DFT results

r2SCAN+rVV10 with HSE06 band edges predicts that V (110) deposited on InSe (0001) (P6_3/mmc) (remark: this method failed a lab check: a barrier's change between two metals on one substrate) has an electron barrier of 0.573 eV and a hole barrier of 0.549 eV. r2SCAN+U shifted to the HSE06 gap predicts that BaFe2(PO4)2 (P3_121, #152) has a refractive index at 589 nm (across c) of 1.65 and a refractive index at 589 nm (along c) of 1.67. r2SCAN gives Y4O4Se3 (Amm2, #38) an electron density of states mass of 0.82 m_e, an effective density of conduction states at 300 K of 1.9e+19 per cm³, a distance to the next conduction band of 1.35 eV, a hole mass of 0.65 m_e, a hole density of states mass of 0.94 m_e and an effective density of valence states at 300 K of 2.3e+19 per cm³. r2SCAN+rVV10 gives Hg2PuCl8 (P-1, #2) a calculated band gap of 1.01 eV. r2SCAN predicts that Ti3Se4 (C2/m) has a formation energy of -1.36 eV per atom. r2SCAN gives the (110) surface of In2Ti2O7 (C2/m) a surface energy of 1.09 J/m². B3LYP predicts that inverse spinel MgIn2S4 (Imma, #74) (remark: in the model cell's axes, which needn't be the real crystal's) has an elastic constant C11 of 120 GPa, an elastic constant C12 of 30.4 GPa, an elastic constant C13 of 57.0 GPa, an elastic constant C33 of 90.2 GPa, an elastic constant C44 of 41.5 GPa and an elastic constant C66 of 16.3 GPa. r2SCAN+rVV10 gives RbGdP2Se6 (P2_1, #4) a magnetic moment of 0.70 μB per atom. r2SCAN+U+rVV10 predicts that ZrVI6 (P-31m, #162) has a magnetic moment of 0.00 μB per atom. r2SCAN+rVV10 gives SrMg2BiSb (P3m1, #156) (T/K = 300) a lattice thermal conductivity of 5.0 W/(m K), an isotopically pure lattice thermal conductivity of 5.0 W/(m K), a lattice thermal conductivity in 100 nm grains of 3.2 W/(m K), a lattice thermal diffusivity of 3.9 mm²/s, an isochoric heat capacity of 1.28 MJ/(m³ K) and a heat capacity weighted anharmonic linewidth percent of frequency of 0.88. r2SCAN+SOC gives a neutral In-on-Au antisite (8-fold site) in Ca3Au4Zn2In2 (P-3m1) (33-atom cell, from the pure elements) (remark: doubtful: it includes the strain energy of another functional's geometry) a formation energy of 0.93 eV. r2SCAN+rVV10 predicts that CdGe3Br8 (R-3m, #166) has an energy above hull of 16 meV/atom, a cohesive energy of 2.78 eV/atom and a density of 4.60 g/cm³. r2SCAN+rVV10 predicts that Ba4SnSb4 (P42/nmc) has a bulk modulus of 33 GPa. r2SCAN predicts that NaNbO2 (P6_3/mmc, #194) (T/K = 600) has a lattice thermal conductivity within one 100 nm grain (a) of 14 W/(m K), a lattice thermal conductivity within one 100 nm grain (b) of 14 W/(m K) and a lattice thermal conductivity within one 100 nm grain (c) of 2.8 W/(m K). r2SCAN gives Rb2NaAl3F12 (P21/m) an isochoric specific heat at 298 K of 0.715 J/(g K). r2SCAN predicts that Ba2Ca (Pnma, #62) has a nearest neighbours (Ca–Ca) of 4.01 Å and a nearest neighbours (Ba–Ca) of 4.09 Å. r2SCAN gives CaAu (Cmcm, #63) a rms displacement along one axis at 0 K (Ca) of 0.055 Å and a rms displacement along one axis at 0 K (Au) of 0.038 Å. PBEsol+DMFT at 600 K predicts that perovskite SrCrO3 (double counting: following, bands: pbesol, kelvin: 600) has a magnetic ions' share of the states at the poorer edge of the gap by DMFT, taken as 0 if there is no gap or a wide band sets it of 0.00 %. PBEsol predicts that Ag2LaSbTe3S (Pm) (on the lattice of Na2LaSbTe3S) has a hole mass (harmonic mean over directions) of 0.316 m_e. r2SCAN predicts that Sc5Al2Te2 (Cmce, #64) has a plasma frequency of 1.73 eV, a rms Fermi velocity of 1.77 ×10⁵ m/s, a resistivity times mean free path of 31.5 ×10⁻¹⁶ Ω m², a lowest plasma frequency of 1.38 eV, a highest plasma frequency of 1.92 eV and a resistivity times mean free path along best axis of 25.5 ×10⁻¹⁶ Ω m². r2SCAN gives La2Pd3PtAl2 (P3m1, #156) a bulk modulus of 94 GPa. r2SCAN+U predicts that CrHfNbO6 (P42nm) (at 600 K) has a cubic forces at classical thermal displacements percent of harmonic of 20, a four phonon percent of heat carrying phonons scattering of 12 and a tunnelling percent of conductivity of 18. LDA predicts that Tl2AgSb (Amm2) has a density of states within about 0.2 eV of the Fermi level of 0.323 states/eV per atom. r2SCAN0 predicts that AlB2-type ScB2 has a formation energy of -0.91 eV per atom. Measurements on it find a formation enthalpy of -307 kJ/mol (298 K, solute-solvent drop calorimetry).